DFT results

Fm-3m NbN(100) on Fm-3m CaS(100)
functional: r2SCAN+rVV10
remark: this method failed a lab check: work of separation
separation work: 0.815 J m⁻²

Na$_{2}$Zn$_{2}$(C$_{2}$O$_{4}$)$_{3}$·2H$_{2}$O (P2$_{1}$/c, no. 14)
functional: r2SCAN+rVV10
mean Bader charge on sodium atoms: 0.90 e
mean Bader charge on zinc atoms: 1.43 e
mean Bader charge on hydrogen atoms: 0.65 e
mean Bader charge on carbon atoms: 1.75 e
mean Bader charge on oxygen atoms: -1.27 e

P4$_{2}$/n Nb$_{3}$Si(110)/Fm$\bar{3}$m Au(111)
functional: r2SCAN+rVV10
separation work: 3.98 J m⁻²
shortest interatomic distance across the interface: 2.70 Å
contact potential difference V$_{CPD}$: -0.725 eV

Ra$_{2}$Au (Pnnm, no. 58)
functional: r²SCAN
absorption cross section per particle volume (C$_{abs}$/V) for a small sphere immersed in water, 400 to 700 nm: 66 μm²/μm³
absorption cross section per particle volume (C$_{abs}$/V) for a small sphere immersed in water, 700 to 1350 nm: 6.7 μm²/μm³

Zn$_{0.333}$Ni$_{2.667}$V$_{2}$O$_{8}$ (Cmce, no. 64), disordered solid solution
functional: r2SCAN+U
average magnitude of the local Ni spin moment (atomic spheres): 1.68 Bohr magnetons

cubic Cu4 Ho1 In1 (110) surface (F4̄3m, #216), terminated by 2 Cu, with HoCu₂In beneath and, on the other side, HoCu₂In-terminated, with 2 Cu beneath
functional: r²SCAN
average surface energy of the two slab faces: 1.65 J m⁻²
directionally averaged mean tensile surface stress f: 1.2 N/m

Fe$_{2}$GaCl$_{8}$ (Cm, no. 8)
functional: r2SCAN+U+rVV10
distance to the convex hull: 118 meV/atom
density: 2.77 g/cm3

Mg$_{3}$AgAu (Pm$\bar{3}$m, no. 221)
functional: r²SCAN
mean Bader charge on magnesium atoms: 1.44 e
mean Bader charge on silver atoms: -1.72 e
mean Bader charge on gold atoms: -2.59 e

ZrIr$_{4}$Ga$_{3}$ (P4/mmm, no. 123)
functional: r²SCAN
bare conduction-electron plasma energy E$_{p}$: 5.31 eV
lowest principal unscreened plasma frequency: 4.19 eV
lowest plasmon energy ħω_pl: 19.96 eV
total solar absorptance of an opaque surface: 46 %
visible light transmittance of a 10 nm film: 24 %
spectral width of the indefinite-permittivity range: 0.28 eV

PtIn$_{6}$Ge$_{2}$O$_{9}$ (Fm$\bar{3}$m, no. 225), evaluated at temperature T = 300 K
functional: r²SCAN
phonon thermal conductivity: 2.0 W/(m·K)
lattice thermal conductivity κ$_{pure}$ of isotopically pure material: 2.0 W/(m·K)
κ$_{lat}$ (grain size 100 nm): 1.6 W/(m·K)
lattice component of thermal diffusivity: 0.83 mm²/s
C$_{V}$ per unit volume: 2.37 MJ/(m³ K)
heat-capacity-weighted mean anharmonic linewidth relative to frequency (%): 5.2

NaBa$_{4}$Sb$_{3}$O$_{12}$ (Im$\bar{3}$m, no. 229)
functional: r²SCAN
formation energy from the elements: -2.37 eV atom⁻¹

Hf$_{4}$ZnAlC$_{2}$ (P$\bar{6}$m2, no. 187)
functional: revTPSS
near-Fermi-level density of states (DOS, window half-width ≈ 0.2 eV): 0.549 states/eV per atom

Ag$_{2}$GeS$_{2}$Se (Cmc2$_{1}$, no. 36), (1 0 0) facet, film 17.7 angstroms in thickness
functional: GGA-PBEsol
γ$_{surf}$: 0.19 J m⁻²

manganese disulfide (P6$_{3}$mc, no. 186)
functional: r2SCAN+rVV10
formation energy from the elements: -0.80 eV atom⁻¹
measured: MnS2 (Pa-3): formation enthalpy = -223.9 kJ/mol (298 K)

zirconium diphosphide (P6/mmm, no. 191)
functional: rMS-RPBEl
cell volume per atom: 16.4 A^3/atom
measured: ZrP2 (Pnma): volume = 16.69 Å³/atom (diffraction)

CsSrAsO3 (P213)
functional: an optimally tuned hybrid with spin-orbit coupling
calculated bandgap: 6.57 eV